Reported measurements

composition & method & volume of the unit cell \\
\hline
C2H7N11 (P-1, Z = 4, 200 K, diffraction) & experiment & 807.1 Å³, or 10.09 Å³ per atom \\
ScCo5P3 (Pnma, Z = 4, X-ray diffraction) & experiment & 427.5 Å³, or 11.88 Å³ per atom \\
AlNi (alloy, Pm-3m, Z = 1) & experiment & 24.06 Å³, or 12.03 Å³ per atom \\
MnVCuO4 (Cmcm, Z = 4, 293 K, diffraction) & experiment & 326.7 Å³, or 11.67 Å³ per atom \\
Mn (α, I-43m, 58 atoms per cell, vacuum-distilled Mn, X-ray diffraction) & experiment & 703.5 Å³, or 12.13 Å³ per atom \\
PbS (Fm-3m, Z = 4, powder X-ray diffraction) & experiment & 208.5 Å³, or 26.07 Å³ per atom \\
GaH3C2NCl3 (Pnma, 40 atoms per cell, 173 K, diffraction) & experiment & 748.2 Å³, or 18.70 Å³ per atom \\
SiB4 (rhombohedral, B4C type, R-3m, 45 atoms per cell, hexagonal axes) & experiment & 443.1 Å³, or 9.85 Å³ per atom \\
PrP (rock-salt, Fm-3m, 8 atoms per cell) & experiment & 201.2 Å³, or 25.15 Å³ per atom \\
LiEu2Ge3 (Pnnm, Z = 4, 293 K, diffraction) & experiment & 583 Å³, or 24.29 Å³ per atom \\
Mg3WN4 (Pmn21, Z = 2, 295 K, laboratory powder XRD) & experiment & 206.8 Å³, or 12.92 Å³ per atom \\
C (Fd-3m, 8 atoms per cell, diffraction) & experiment & 45.38 Å³, or 5.67 Å³ per atom \\